Computed values

| Formula | Symmetry | System | Theory | Result | experiment |
|---|---|---|---|---|---|
| Co4F11 | P1, triclinic | - | r2SCAN | mean atomic volume 13.5 Å^3/atom | - |
| LaNiBN | P4/nmm, tetragonal | - | PBEsol | basal-plane resistivity due to electron-phonon scattering at 300 K 18.73 μΩ cm; phonon resistivity ρph parallel to c at T = 300 K 45.02 μΩ cm; electron-phonon coupling constant λ 0.528; electronic mean free path at T = 300 K 5.806 nm | - |
| BeBr2 | Pca21, orthorhombic | - | HSE06+D3 | E_form -0.91 eV per atom | BeBr2 (Ibam): formation enthalpy = -353.5 kJ/mol (298.15 K) |
| HgTe | F-43m | - | LDA | calculated Eg 0.00 eV | band gap = 0 eV (a semimetal, at an unstated temperature) |
| CsAuF6 | F-43m, cubic | - | r2SCAN | bulk elastic modulus 7 GPa | - |
| FeCoC2O6 | R-3, rhombohedral | -0.8% (0001) biaxial strain | LDA | magnetic moment per atom 0.70 Bohr magnetons per atom | - |
| AgBiTe2 | R-3m, rhombohedral | - | HSE06 | calculated smallest direct gap 1.39 eV | AgBiTe2 (rocksalt (B1), Fm-3m): band gap = 0.3 eV |
| Ti2WAl5 | P4/mmm, tetragonal | - | RPBE | mean atomic volume 16.1 Å^3/atom | - |
| CsLiPt3Ga2 | P-4m2, tetragonal | - | PBE | ρ_calc 8.72 g/cm3; formation energy ΔEcp relative to the most competing phases 106 meV per atom; cohesive energy Ec 3.93 eV per atom; total density of states (TDOS) at EF 0.27 per eV per atom | - |
| Hf3MoN4 | P-6m2 | on the lattice of Nb3MoN4 | PBE | calculated Eg 0.00 eV | - |
| NbFeSi | Pnma, orthorhombic | - | PBE | magnetic moment per atom 0.00 Bohr magnetons per atom | - |
| HfSeTe | P3m1, trigonal | 2D sheet, 1 monolayer | LDA | cleaving energy 0.24 J/m² | - |
| CdInAlO4 | R3m, rhombohedral | - | r2SCAN | orientationally averaged effective hole mass (harmonic average) 2.662 m_0 | - |
| CsBi | P4/mmm, tetragonal | - | PET-OMAD-S (machine-learned potential) | elastic constant C44 18.86 GPa; VRH Poisson's ratio 0.181; polycrystalline longitudinal sound velocity 2.503 km s⁻¹; polycrystalline shear wave velocity 1.563 km s⁻¹; elastic Debye temperature θD 152.5 K | - |
| USbSe | P4/nmm, tetragonal | - | the Hubbard-I limit (on PBEsol, with multiplets scaled as the lanthanides' are) | valence of the f ion in the Hubbard-I limit 3; Hubbard-I charge-transfer energy ΔCT (filled bands → f shell) 4.6 eV | - |
| BiAl4Se5 | P1, triclinic | - | r²SCAN+rVV10 | mean atomic volume 25.9 Å^3/atom | - |